FeRhIr2 (I-4m2); r²SCAN; net moment 0.0 μB per atom
PbLi8O6 (R-3), Cr_Li defect, 18f site at (0.02, 0.37, 0.88), most favorable growth conditions for the defect; r²SCAN with HSE06 band edges (remark: further charges may be stable); formation energy with Fermi level in mid gap 2.90 eV
GaP(110) deposited on Si(110); HSE (remark: this method missed its lab check); conduction offset (film less substrate) 0.66 eV [experimental value: the interface of Si with GaP: conduction band offset 0.33 eV (GaP's edge is the higher, (110) face, amorphous or crystalline Si on GaP(110), photoemission)]
Pb2SrAs2 (P-3m1); EV93; hole mass (harmonic mean over directions) 0.281 m_e
MnDyO3 (P63cm); r²SCAN+U; other spins edge below the valence band top 0.45 eV; other spins edge above the conduction band bottom 0.61 eV
AuPdSr (Imma); r²SCAN; interband ε2 (0.5 eV) 30; interband ε2 (0.75 eV) 48; interband ε2 (1 eV) 46; interband ε2 (1.25 eV) 31; interband ε2 (1.5 eV) 24; interband ε2 (2 eV) 18
body-centered cubic Ag; HSE; density of states within about 0.2 eV of the Fermi level 0.244 states/eV per atom; mean Fermi velocity 16.11 10⁵ m/s
InBSb2 (P3m1); PET-OMat-S (machine-learned potential); elastic constant C11 68.24 GPa; elastic constant C12 12.52 GPa; elastic constant C13 26.35 GPa; elastic constant C33 89.45 GPa; elastic constant C44 -23.48 GPa
Ga4MoV3Hf4 (I-42m); GGA-PBEsol; bulk modulus 157 GPa
GaP (P63/mmc), at 2 GPa; HSE; density of states within about 0.2 eV of the Fermi level 0.257 states/eV per atom; mean Fermi velocity 7.871 10⁵ m/s
HgCu2SiS4 (I-42m); r²SCAN; mean linear thermal expansion (100 K) 5.2 ppm/K; mean linear thermal expansion (200 K) 8.8 ppm/K; mean linear thermal expansion (300 K) 10.2 ppm/K; mean linear thermal expansion (400 K) 10.7 ppm/K; mean linear thermal expansion (500 K) 11.0 ppm/K; mean linear thermal expansion (700 K) 11.3 ppm/K
MgCu2SiS4 (Pmn21), Se substituting for Si, 1 in 4; r²SCAN; calculated widest gap near the Fermi level 1.131 eV; calculated gap between filled and empty levels 1.131 eV [experimental value: undoped MgCu2SiS4 (Pmn21): band gap 3.2 eV (powder, UV/Vis/NIR diffuse reflectance)]